Computed values

Cs3Tl(TeO3)2 (P-3)
functional: DFT-HSE06
theoretical smallest direct band-gap energy Eg,dir: 3.62 eV
crystallographic density Dx: 5.05 g/cm^3
energy above the convex hull of competing phases: 15 meV atom⁻¹

LiFe2F6 (P4_2nm)
functional: r2SCAN+U
theoretical smallest direct band-gap energy Eg,dir: 0.98 eV

KHCl2 (I4/mcm)
functional: DFT-r2SCAN
theoretical smallest direct band-gap energy Eg,dir: 6.29 eV

2H-BaMnO3 (P6_3/mmc)
functional: DFT-HSE06
theoretical smallest direct band-gap energy Eg,dir: 3.92 eV

AgCuS (Pnma)
functional: DFT-HSE06
theoretical smallest direct band-gap energy Eg,dir: 1.22 eV
experiment: AgCuS (room-temperature orthorhombic (beta), Cmc21): band gap = 0.9 eV (optical diffuse reflectance)

PtSnS3 (Pnma)
functional: HSE06+D3
theoretical smallest direct band-gap energy Eg,dir: 0.44 eV
crystallographic density Dx: 7.02 g/cm^3
energy above the convex hull of competing phases: 105 meV atom⁻¹

TbOBr (P4/nmm)
functional: DFT-HSE06
remark: 4f levels left out
theoretical smallest direct band-gap energy Eg,dir: 5.58 eV

AgHgSI (P222_1)
functional: DFT-HSE06
theoretical smallest direct band-gap energy Eg,dir: 1.46 eV

TlBrO3 (R3m)
functional: DFT-HSE06
theoretical smallest direct band-gap energy Eg,dir: 4.94 eV

CsBiOSe (P4/nmm)
functional: DFT-HSE06
theoretical smallest direct band-gap energy Eg,dir: 1.37 eV
crystallographic density Dx: 5.65 g/cm^3

Ba2PdO2Cl2 (I4/mmm)
functional: DFT-HSE06
theoretical smallest direct band-gap energy Eg,dir: 1.56 eV
crystallographic density Dx: 5.54 g/cm^3

Sr2Mg7As6 (P-3m1)
functional: DFT-HSE06
theoretical smallest direct band-gap energy Eg,dir: 2.04 eV